Simulation summary

| formula | symmetry | case | theory | theoretical min. direct gap [eV] | observed |
|---|---|---|---|---|---|
| LuSi$_{2}$NbO$_{8}$ | I$\bar{4}$, #82 | - | DFT (PBEsol) | 2.816 | - |
| KSnH | Ama2, #40 | - | TASK | 1.575 | - |
| B$_{2}$NP | P$\bar{4}$m2, #115 | biaxially strained by +1.2% in the (110) plane | HSEsol | 2.074 | - |
| Li$_{7}$O$_{2}$Cl$_{3}$ | I4/mmm, #139 | - | LDA (VWN) | 5.078 | - |
| WSSe | P3m1, #156 | biaxially strained by +0.75% in the (0001) plane | N12-SX | 1.031 | WSSe (alloy, P63/mmc): optical gap 1.77 eV (1 layer, micro-photoluminescence peak) |
| In$_{7}$P$_{2}$As$_{3}$Sb$_{2}$ | R3m, #160 | ε_[1$\bar{1}$00] = -0.75%, uniaxial | PBE0+SOC | 0.328 | - |
| ordered Cd$_{0.875}$Hg$_{0.125}$Se | P3m1, #156 | - | DD-PBE0 | 1.041 | - |
| SrFI | P4/nmm, #129 | - | evGW0@r2SCAN | 7.077 | - |